DFT results

With r2SCAN+U, we obtain for ZrVO4 in C2/m, no. 12 (remark: without LO-TO splitting) an ω_max(Γ) of 887 cm⁻¹. With DFT-r2SCAN, we obtain for Mo2W5 in R-3m, no. 166 (remark: without LO-TO splitting) an ω_max(Γ) of 239 cm⁻¹. Calculations on NbFeRuAl in F-43m with DFT-r2SCAN (remark: without LO-TO splitting) yield an ω_max(Γ) of 324 cm⁻¹. Calculations on cavoite (CaV3O7) with PBEsol+U (remark: without LO-TO splitting) yield an ω_max(Γ) of 1054 cm⁻¹. Calculations on CoAl4B2O10 in P21/c, no. 14 with r2SCAN+U (remark: without LO-TO splitting) yield an ω_max(Γ) of 1070 cm⁻¹. With DFT-r2SCAN, we obtain for Rb4I3BrF4 in Amm2, no. 38 (+1.5% uniaxial deformation along [001]) (remark: without LO-TO splitting) an ω_max(Γ) of 254 cm⁻¹. With DFT-r2SCAN, we obtain for MgV2S6 in C2/m, no. 12 (+3% biaxial strain parallel to (001), zero out-of-plane strain) (remark: without LO-TO splitting) an ω_max(Γ) of 535 cm⁻¹. Calculations on ZnO in P3m1 with DFT-r2SCAN (remark: without LO-TO splitting) yield an ω_max(Γ) of 560 cm⁻¹. Experiment gives ZnO (P63mc) a highest zone-centre phonon of 552 cm⁻¹ (the silent B1 mode, at 10 K, by inelastic neutron scattering, on a single crystal).